Simulation summary

the Fr-Cd-Bi compound Fr4CdBi2 [R-3m, #166] was studied in r2SCAN+rVV10, where its atomic volume equals 58.3 Å³/atom.
zirconium vanadium silicide (Zr5V5Si6) [Amm2, #38] was studied in r²SCAN, where its atomic volume equals 15.9 Å³/atom.
Within HSE, potassium lithium cadmium telluride (KLiCdTe2) [I-4m2, #119] is found to have an atomic volume of 31.7 Å³/atom.
ordered Y3GeTe1.5S0.5 [C2/m, #12] was studied in r2SCAN+rVV10, where its atomic volume equals 26.5 Å³/atom.
Within r2SCAN+rVV10, potassium thallium oxide (K2Tl12O7) [P-3, #147] is found to have an atomic volume of 22.7 Å³/atom.
ordered Sn0.125Ge0.875Te [R3m, #160] was studied in r2SCAN+rVV10, where its atomic volume equals 27.9 Å³/atom.
the Ti-Ta-Re compound TiTaRe3 [Fmm2, #42] was studied in GGA-PBEsol, where its atomic volume equals 15.2 Å³/atom.
the Ba-Ca-La-Ir compound BaCaLa2Ir [P4/mmm, #123] was studied in r²SCAN, where its atomic volume equals 38.6 Å³/atom.
lithium strontium plutonium selenide (LiSr2PuSe4) [P2/m, #10] was studied in r2SCAN+rVV10, where its atomic volume equals 27.4 Å³/atom.
Within r²SCAN, Rb2CuF4 [Cmce] is found to have an atomic volume of 17.1 Å³/atom.
Within r2SCAN+rVV10, Fr2GeCl4 [I4/mmm, #139] is found to have an atomic volume of 34.2 Å³/atom.
Within r2SCAN+rVV10, WAu2SiTe5 [P-1, #2] is found to have an atomic volume of 28.2 Å³/atom.
Within r2SCAN+rVV10, strontium lead chloride (SrPbCl4) [P4/mmm, #123] is found to have an atomic volume of 28.0 Å³/atom.
Within r2SCAN+rVV10, barium gold antimonide (BaAuSb) [P6_3/mmc, #194] is found to have an atomic volume of 30.7 Å³/atom. In experiments on it, the volume is 30.23 Å³/atom (diffraction).
Within PET-MAD-S 1.6 (machine-learned potential), MgCd4Zn3Te8 [P3m1] is found to have an atomic volume of 32.4 Å³/atom.
Within GAM, ordered In0.5Ga0.5Bi [I-42d, #122] is found to have an atomic volume of 40.1 Å³/atom.
silver tetrachloroaurate [C2/m, #12] (+3% axial strain in the [001] direction) was studied in PET-OMAD-S+D3(BJ) (machine-learned potential), where its atomic volume equals 24.0 Å³/atom. In experiments on unstrained AgAuCl4 (C2/c), the volume is 24.88 Å³/atom (diffraction).
Mg6Co16Si7 [Fm-3m] was studied in r²SCAN, where its atomic volume equals 12.2 Å³/atom.
Within HSE, lithium vanadium fluoride (LiVF6) [Fm-3m, #225] is found to have an atomic volume of 13.8 Å³/atom.
C10H9BrO5 [P-1, #2] was studied in r2SCAN+rVV10, where its atomic volume equals 9.6 Å³/atom.
Within r²SCAN, the Ag-Au-In compound Ag4Au4In [C2/m, #12] is found to have an atomic volume of 17.8 Å³/atom.
Sc2HgSeTe3 [P1, #1] was studied in PET-OMat-S (machine-learned potential), where its atomic volume equals 36.2 Å³/atom.
Al3As2P [Imm2, #44] was studied in GGA-PBEsol, where its atomic volume equals 22.0 Å³/atom.
Within PET-OMAD-S (machine-learned potential), the Mo-Pd-Ir compound Mo2PdIr5 [Amm2, #38] is found to have an atomic volume of 14.2 Å³/atom.
zinc nickel oxide (Zn2Ni9O13) [C2/m, #12] was studied in r2SCAN+U, where its atomic volume equals 9.3 Å³/atom.
Within HISS, the Y-Pd-In compound Y3PdIn5 [P-62m, #189] (+0.75% axial strain in the [1-100] direction) is found to have an atomic volume of 23.9 Å³/atom.
LuB2C2 [P4/mbm, #127] was studied in r²SCAN, where its atomic volume equals 9.7 Å³/atom. When LuB2C2 (P4/mbm) is measured, the volume is 9.76 Å³/atom (diffraction).
strontium iron niobate [P2_1/c, #14] was studied in r2SCAN+U, where its atomic volume equals 12.5 Å³/atom.
cesium lanthanum actinium oxide (Cs3LaAc2O6) [C2/m, #12] was studied in r²SCAN, where its atomic volume equals 22.3 Å³/atom.
TaSc2BC [C2, #5] was studied in HSE, where its atomic volume equals 15.4 Å³/atom.
Within r²SCAN, barium tantalum oxide (BaTaO3) [Pm-3m, #221] is found to have an atomic volume of 13.7 Å³/atom.
Pd3Au [Imm2] was studied in r²SCAN, where its atomic volume equals 15.6 Å³/atom.